Calculated properties

Within r²SCAN+rVV10 with HSE06 band edges, I4/mmm MoSi2(001) on Pmn21 Cu2CdSiSe4(010) (remark: this method failed a lab check: a barrier's change between two metals on one substrate) is found to have a Schottky barrier to the conduction band of 0.339 eV and a Schottky barrier to the valence band of 1.23 eV.
triclinic C13H10INO4 (space group P-1) was studied in r²SCAN+rVV10, where its distance to the convex hull equals 271 meV atom⁻¹, its cohesive energy Ec equals 5.11 eV per atom, its mass density equals 2.02 g cm⁻³ and its formation energy per atom including spin-orbit coupling equals -0.235 eV per atom.
Within DFT-r2SCAN, Y5Si3H (space group P63/mcm) is found to have an Y–H nearest-neighbor distance of 2.64 Å and an Y–Si nearest-neighbor distance of 2.88 Å.
Within DFT-PBEsol, monoclinic MgMoSe4 (space group P2/c) is found to have a lowest zone-center optical phonon frequency (negative if imaginary) of 19.95 cm-1.
tetragonal Ba2Pt4AgGa3 (space group P-4m2) was studied in DFT-r2SCAN, where its interband ε2 at 3 eV equals 9.8 and its interband ε2 at 5 eV equals 4.8.
monoclinic MnCr2Te6 (space group C2/m) was studied in r²SCAN+SOC, where its orbital moment μL of Mn for b-axis magnetisation equals 0.059 μB.
Within r²SCAN+U, monoclinic Ag2Cu3Cl8 (space group C2/m) is found to have a Bader volume averaged over Ag sites of 21.5 Å³, a Bader volume averaged over Cu sites of 11.3 Å³ and a Bader volume averaged over Cl sites of 26.8 Å³.
Hf2ZrCo3 (space group Cmmm) was studied in DFT-r2SCAN, where its Vzz at the Zr nucleus equals 0.32 ×10²¹ V/m², its EFG asymmetry parameter η at the Zr site equals 0.07, its size of the Zr NMR quadrupolar coupling CQ equals 1.35 MHz and its position of the highest-frequency peak in the zirconium NQR spectrum equals 0.405 MHz.
a film of cubic Au(100) on tetragonal PdS(001) was studied in r²SCAN+rVV10, where its shortest interatomic distance across the interface equals 2.48 Å and its interfacial dipole energy equals -0.142 eV.
Within r²SCAN shifted to the HSE06 gap+SOC, Rb2AgNp3O12 (space group R-3m) is found to have a refractive index in the long-wavelength limit of 2.17, a high-frequency dielectric constant of 4.72, a refractive index at 589 nm of 2.40, a static electronic birefringence of 0.064, a birefringence value (Δn) at λ = 589 nm of 0.148 and a photon energy hν at the 1 per micron onset of direct absorption of 2.31 eV.
cubic palladium ditelluride (space group Pa-3) was studied in DFT-r2SCAN, where its Fermi-level DOS including spin-orbit effects equals 0.43 per eV per atom.
Experimentally, unstrained TaSe2 (P63/mmc) has a volume of 21.58 Å³/atom (diffraction). 2H-tantalum diselenide (space group P6_3/mmc) ([1-100] axis strained uniaxially by -1.6%) was studied in rev-vdW-DF2, where its atomic volume equals 22.4 Å3/atom.
Within DFT-r2SCAN, a neutral Cs interstitial in Cs2SiH6 (space group P-3m1) (54-atom cell, from the pure elements) is found to have a formation energy of 4.21 eV.
Within DFT-r2SCAN, rhombohedral NaRa3PdO6 (space group R-3c) is found to have a Fermi-level DOS including spin-orbit effects of 0.55 per eV per atom.
Sr4YTi3O12 (space group Im-3m) was studied in DFT-r2SCAN, where its interband ε2 at 0.5 eV equals 1.5, its interband ε2 at 0.75 eV equals 0.92, its interband ε2 at 1 eV equals 0.66, its interband ε2 at 1.25 eV equals 0.26, its interband ε2 at 1.5 eV equals 0.26 and its interband ε2 at 2 eV equals 0.16.
A neutral W monovacancy in monoclinic ZrW2MoS8 (space group Cm) (24-atom host supercell) was studied in HSE03 (remark: doubtful: the average over energy may be far from the value at the Fermi level itself, and can even change the other way), where its DOS within ~0.4 eV of EF equals 0.285 states/eV per atom.